DFT results

[r2SCAN] CoAsTe (space group P21/c): Pugh ratio (K/G) = 1.35, compressional wave velocity = 5.34 km s⁻¹, vt = 3.26 km s⁻¹, Debye-averaged speed of sound = 3.60 km s⁻¹, Debye temperature TD = 406 K, glass limit of κ_lat = 0.95 W/mK
[r2SCAN+U] Ba1 Co1 O8 Se2 (space group R-3): V/N = 14 Å^3/atom
[r2SCAN] Ag12 Ca5 Zn2 (space group C2/m): closest Ag–Ag contact distance = 2.74 Å, Ag–Zn nearest-neighbor distance = 2.78 Å, Ca–Ag nearest-neighbor distance = 2.99 Å
[WC] Pd3 Pt2 Si4 (space group P3m1), fixed Pt2Ni3Si4 cell: density of electronic states g(E) within roughly 0.2 eV on either side of the Fermi level = 0.387 states/eV per atom
[r2SCAN] As1 Ba2 In2 Sn2 (space group C2/m): interband imaginary permittivity ε″ at 0.5 eV = 31, interband imaginary permittivity ε″ at 0.75 eV = 24, interband imaginary permittivity ε″ at 1 eV = 23, interband imaginary permittivity ε″ at 1.25 eV = 19, interband imaginary permittivity ε″ at 1.5 eV = 19, interband imaginary permittivity ε″ at 2 eV = 16
[r2SCAN] Rb2SrAg2H6 (space group R-3m): n-type DOS effective mass = 0.80 m0, CB effective density of states at 300 K = 1.8e+19 cm⁻³, splitting between the lowest and second-lowest conduction bands = 1.23 eV, effective mass of holes = 1.7 m0, DOS effective mass m*_DOS (holes) = 2.7 m0, valence-band effective DOS at 300 K = 1.1e+20 cm⁻³
[r2SCAN] Pd2Si3 (space group P63/mmc): density of states at the Fermi level = 0.24 per eV per atom
[r2SCAN+U+rVV10] Cs1 I6 Mn1 Y1 (space group P312): ΔE_hull = 51 meV atom⁻¹, D_calc = 4.02 g cm⁻³, formation energy with SOC = -1.352 eV/atom
[r2SCAN] Mn3 Si2 V3 (space group R32): elastic modulus = 251 GPa
[r2SCAN+rVV10] C14H12B2F8N2O2 (space group P21/c): ΔE_hull = 220 meV atom⁻¹, cohesive energy = 5.17 eV/atom, D_calc = 1.80 g cm⁻³
[r2SCAN+rVV10 with HSE06 band edges] scandium sesquitelluride (Sc2Te3) (space group Fddd), I-for-Te substitution, Wyckoff site 32h, x = 0.12, y = 0.37, z = 0.54, growth conditions giving the lowest defect formation energy: E_form (EF at midgap) = 0.09 eV
[r2SCAN] BiAlF6 (space group R-3): electron effective mass in the ab plane = 0.92 m0, c-axis electron effective mass = 1.3 m0
[r2SCAN] Ba1 Ce2 Cu1 S5 (space group I4/mcm): V/N = 23 Å^3/atom
[r2SCAN] Co2 Pd1 Sc5 (space group I4/mcm): density of states at the Fermi level = 0.73 per eV per atom
[r2SCAN+rVV10] sanguite (potassium trichloridocuprate(II)) (space group P21/c), absolute temperature 300 K: lattice thermal conductivity κL = 0.64 W/mK, lattice thermal conductivity κ_pure of isotopically pure material = 0.65 W/mK, κph with boundary scattering for 100 nm grains = 0.59 W/mK, phonon thermal diffusivity Dph = 0.40 mm²/s, CV/V = 1.61 MJ/(m³ K), anharmonic phonon linewidth as a percentage of phonon frequency (weighted by heat capacity) = 6.8
[r2SCAN] zinc-blende SiGe, P-for-Si substitution next to a B-for-Ge substitution, long-range-ordered alloy: lowest obtained energy ΔE_min at 4.6 Å defect spacing and charge 0, measured from the closest-pair configuration = -0.05 eV
[r2SCAN+U] Ag1 Cl8 K1 Pu2 (space group P2/m): ΔE_hull = 59 meV atom⁻¹, D_calc = 4.13 g cm⁻³
[r2SCAN+rVV10] Ba2 In1 Te5 Y1 (space group Cmc21): In–Te nearest-neighbor distance = 2.73 Å, Y–Te nearest-neighbor distance = 2.99 Å, Ba–Te nearest-neighbor distance = 3.47 Å
[r2SCAN] Y4Cu3In (space group Pmm2): bulk modulus B = 68 GPa
[HSE06 + spin-orbit coupling] Ba2 Ca1 Se4 Sn1 (space group P2/m), hole carriers: maximum PF/τ at 300 K = 20 ×10¹⁰ W/(m K² s), maximum PF/τ at 600 K = 39 ×10¹⁰ W/(m K² s), maximum PF/τ at 900 K = 45 ×10¹⁰ W/(m K² s)
[r2SCAN] P2 Sc5 (space group P-1): partial DOS of Sc 3d states at EF per eV and Sc atom = 0.87, partial DOS of P 3p states at EF per eV and P atom = 0.064
[r2SCAN] Ag1 Ge4 Pt2 (space group C2/m): principal EFG component Vzz at the Ag site = -10.9 ×10²¹ V/m², asymmetry parameter of the electric field gradient at Ag = 0.04
[r2SCAN with HSE06's shift] amorphous 90.5In2O3·9.5GeO2 (remark: a learned potential made the glass): refractive index at a wavelength of 633 nm = 2.150
[r2SCAN] Mo3 P2 V1 (space group Immm): lightness (L*) = 80, CIELAB a* = 0.00, b* = 2, C*ab = 2
[r2SCAN+rVV10] amorphous In0.1Te0.57Se0.33 (remark: a learned potential made the glass): material density = 5.517 g cm⁻³, Young's modulus E = 21.051 GPa, mean number of nearest neighbours = 2.640, average bond length = 2.738 Å, per-atom formation energy = -0.050 eV/atom
[HSE06] Au5 Ge1 Zn4 (space group P4/mmm), (1 0 1) surface, 12.5 Å thick film: density of electronic states g(E) within roughly 0.2 eV on either side of the Fermi level = 0.217 states/eV per atom
[r2SCAN] half-Heusler ZrNiSb: zirconium 4d occupation number per atom = 3.2, barycentre of the filled part of the Zr 4d band referenced to the Fermi energy = -3.37 eV, nickel 3d occupation number per atom = 8.9, barycentre of the filled part of the Ni 3d band referenced to the Fermi energy = -3.15 eV, antimony 5s occupation number per atom = 1.5, barycentre of the filled part of the Sb 5s band referenced to the Fermi energy = -11.29 eV
[HSE06, on the structure from r2SCAN, of the electrons alone, at long wavelengths] samarium scandium oxide (SmScO3) (space group Pnma): refractive index from the HSE06 hybrid functional = 2.046, HSE06 birefringence = 0.050 [observed: SmScO3 (Pnma): refractive index 2.07 (film, ellipsometry at 400 nm)]
[r2SCAN+rVV10] amorphous Al0.56Lu0.33Si0.11O1.555 (remark: a learned potential made the glass): ε∞ = 3.05, static dielectric constant = 10.3
[r2SCAN] Ni2 Sc1 Th2 (space group P4/mbm): density of states at the Fermi level = 0.80 per eV per atom
[r2SCAN] Ca3ScSn12 (space group P4/mmm): bandgap calculated with spin–orbit coupling (SOC) = 0.00 eV
[r2SCAN] Ce1 Li2 P2 (space group P-3m1), absolute temperature 300 K: third-order force as a percentage of the second-order force for classical thermal displacements = 19, percentage contribution of four-phonon processes to the scattering of heat-carrying phonons = 5, tunnelling contribution as a percentage of thermal conductivity = 1